With r²SCAN+rVV10, we obtain for CaYSe2 (space group R-3m) a shear modulus of 43.9 GPa, a Young's modulus of 109 GPa, a Poisson ratio of 0.24, a density of 4.88 g/cm³, a hydrostatic bulk modulus of 69.1 GPa and a universal anisotropy index of 1.1. Calculations on strontium zinc aluminum silicide (Sr4Zn2AlSi5) (space group P-6m2, #187) with r2SCAN yield a shear modulus of 37.7 GPa, a Young's modulus of 92.0 GPa, a Poisson ratio of 0.22, a density of 3.74 g/cm³, a hydrostatic bulk modulus of 53.4 GPa and a universal anisotropy index of 0.14. With r²SCAN+U+rVV10, we obtain for bixbyite yttrium oxide a shear modulus of 66 GPa and a Young's modulus of 173 GPa. As measured, Y2O3 (Ia-3) has a shear modulus of 66.3 GPa (single crystal, 295 K, Brillouin spectroscopy) and a Young's modulus of 175 GPa (298 K). Calculations on intermetallic ScTiCo2 (space group P4/mmm, #123) with r2SCAN yield a shear modulus of 80.5 GPa, a Young's modulus of 200 GPa, a Poisson ratio of 0.24, a density of 6.08 g/cm³, a hydrostatic bulk modulus of 130 GPa and a universal anisotropy index of 0.01. With r2SCAN, we obtain for intermetallic MgPd2Sn2 (space group Pmmn, #59) a shear modulus of 36.9 GPa, a Young's modulus of 98.4 GPa, a Poisson ratio of 0.33, a density of 8.01 g/cm³, a hydrostatic bulk modulus of 98.6 GPa and a universal anisotropy index of 0.27. With r2SCAN, we obtain for intermetallic Sr2Zn3AlSn4 (space group P-4m2, #115) a shear modulus of 21.6 GPa, a Young's modulus of 57.2 GPa, a Poisson ratio of 0.32, a density of 5.85 g/cm³, a hydrostatic bulk modulus of 53.1 GPa and a universal anisotropy index of 3.5. With r²SCAN+rVV10, we obtain for silver cadmium gallium selenide (AgCd2GaSe4) (space group Cm, #8) a shear modulus of 14.2 GPa, a Young's modulus of 38.9 GPa, a Poisson ratio of 0.37, a density of 5.64 g/cm³, a hydrostatic bulk modulus of 50.8 GPa and a universal anisotropy index of 0.39. In the lab, AgCd2GaSe4 (orthorhombic wurtzite superstructure) shows a density of 5.763 g/cm³ (calculated from lattice parameters). Calculations on InTe (space group P63/mmc) with r²SCAN+rVV10 yield a shear modulus of 13.2 GPa, a Young's modulus of 33.1 GPa, a Poisson ratio of 0.26, a density of 5.60 g/cm³, a hydrostatic bulk modulus of 21.4 GPa and a universal anisotropy index of 1.0. In experiments on InTe (I4/mcm), the bulk modulus is 28.7 GPa (high-pressure diffraction). In experiments on InTe (tetragonal, I4/mcm), the density is 6.29 g/cm³. Calculations on SrCaSn (space group Pnma) with r2SCAN yield a shear modulus of 22 GPa and a Young's modulus of 53 GPa. Calculations on Cu2SnSeS2 (space group Cmc21) with r2SCAN yield a shear modulus of 27.4 GPa, a Young's modulus of 72.5 GPa, a Poisson ratio of 0.33, a density of 5.12 g/cm³, a hydrostatic bulk modulus of 69.1 GPa and a universal anisotropy index of 0.31. With r²SCAN+rVV10, we obtain for C14H28CoN2O16P4 (space group P-1) a shear modulus of 9.6 GPa, a Young's modulus of 24.6 GPa, a Poisson ratio of 0.28, a density of 1.84 g/cm³, a hydrostatic bulk modulus of 14.5 GPa and a universal anisotropy index of 6.2. Calculations on intermetallic TiCoRuAl (space group F-43m, #216) with r2SCAN yield a shear modulus of 136 GPa, a Young's modulus of 336 GPa, a Poisson ratio of 0.24, a density of 7.53 g/cm³, a hydrostatic bulk modulus of 216 GPa and a universal anisotropy index of 0.01. Calculations on iron telluride (Fe2Te) (space group P-3m1, #164) with r²SCAN+rVV10 yield a shear modulus of 23.3 GPa, a Young's modulus of 59.0 GPa, a Poisson ratio of 0.26, a density of 6.96 g/cm³, a hydrostatic bulk modulus of 35.2 GPa and a universal anisotropy index of 2.9. Calculations on actinium aluminum selenide (Ac3AlSe6) (space group Cmc21, #36) with r2SCAN yield a shear modulus of 19 GPa and a Young's modulus of 50 GPa. Calculations on nickel chromium vanadium oxide (NiCrV4O12) (space group P1, #1) with r²SCAN+U yield a shear modulus of 35.6 GPa, a Young's modulus of 92.5 GPa, a Poisson ratio of 0.30, a density of 3.59 g/cm³, a hydrostatic bulk modulus of 76.3 GPa and a universal anisotropy index of 0.59. With r2SCAN, we obtain for Li3BO3 (space group P21/c) a shear modulus of 45.2 GPa, a Young's modulus of 114 GPa, a Poisson ratio of 0.26, a density of 2.20 g/cm³, a hydrostatic bulk modulus of 77.3 GPa and a universal anisotropy index of 0.98. Calculations on Sr3Pd7B2 (space group R-3m) with r2SCAN yield a shear modulus of 43 GPa and a Young's modulus of 112 GPa. With r2SCAN, we obtain for SrWO4 (space group P4/nbm) a shear modulus of 36.5 GPa, a Young's modulus of 93.6 GPa, a Poisson ratio of 0.28, a density of 6.38 g/cm³, a hydrostatic bulk modulus of 68.6 GPa and a universal anisotropy index of 0.86. When SrWO4 (scheelite, I41/a) is measured, the density is 6.35 g/cm³ (calculated from X-ray cell) and the bulk modulus is 63 GPa (powder, ADXRD in diamond-anvil cell). With r2SCAN, we obtain for strontium oxide (Sr5O4) (space group I4/m, #87) a shear modulus of 44.4 GPa, a Young's modulus of 109 GPa, a Poisson ratio of 0.23, a density of 4.60 g/cm³, a hydrostatic bulk modulus of 67.5 GPa and a universal anisotropy index of 0.06. With r²SCAN+rVV10, we obtain for ordered Cs0.5K0.5YbP (space group P4mm, #99) a shear modulus of 9.8 GPa, a Young's modulus of 26.0 GPa, a Poisson ratio of 0.33, a density of 5.04 g/cm³, a hydrostatic bulk modulus of 25.8 GPa and a universal anisotropy index of 3.6. Calculations on ordered Mg0.2Zn0.8Se (space group P3m1, #156) with r2SCAN yield a shear modulus of 25.7 GPa, a Young's modulus of 67.7 GPa, a Poisson ratio of 0.32, a density of 4.82 g/cm³, a hydrostatic bulk modulus of 61.1 GPa and a universal anisotropy index of 0.27. With r²SCAN+rVV10, we obtain for La4AuSe2S (space group P2/m, #10) a shear modulus of 30.1 GPa, a Young's modulus of 79.3 GPa, a Poisson ratio of 0.32, a density of 7.00 g/cm³, a hydrostatic bulk modulus of 72.1 GPa and a universal anisotropy index of 1.3. Calculations on calcium manganese oxide (CaMn7O12) (space group Im-3, #204) with r2SCAN yield a shear modulus of 91 GPa and a Young's modulus of 238 GPa. Calculations on L12 trititanium aluminide with r2SCAN yield a shear modulus of 67 GPa and a Young's modulus of 168 GPa. Experimentally, Ti3Al (P63/mmc) has a shear modulus of 59 GPa. Experimentally, Ti3Al (α2, P63/mmc) has a Young's modulus of 145 GPa.